an estimate of Ce³⁺'s light (PBEsol ΔSCF and a learned potential's force constants, scaled to measurement) gives AlLaCaSiN4 in P21, monoclinic an estimated Ce³⁺ 5d→4f emission energy of 2.11 eV. an estimate of Ce³⁺'s light (r²SCAN+U ΔSCF and a learned potential's force constants, scaled to measurement) gives LaNa3H2O2 in I4/mmm, tetragonal an estimated Ce³⁺ 5d→4f emission energy of 1.95 eV. an estimate of Ce³⁺'s light (r²SCAN+U ΔSCF and a learned potential's force constants, scaled to measurement) predicts that YAG (Al5Y3O12) has an estimated Ce³⁺ 5d→4f emission energy of 2.39 eV. an estimate of Ce³⁺'s light (r²SCAN+U ΔSCF and a learned potential's force constants, scaled to measurement) predicts that LiYI4 in P2/m has an estimated Ce³⁺ 5d→4f emission energy of 2.53 eV. an estimate of Ce³⁺'s light (r²SCAN+U ΔSCF and a learned potential's force constants, scaled to measurement) predicts that Al2SrGe2O8 in P-3, trigonal has an estimated Ce³⁺ 5d→4f emission energy of 3.99 eV.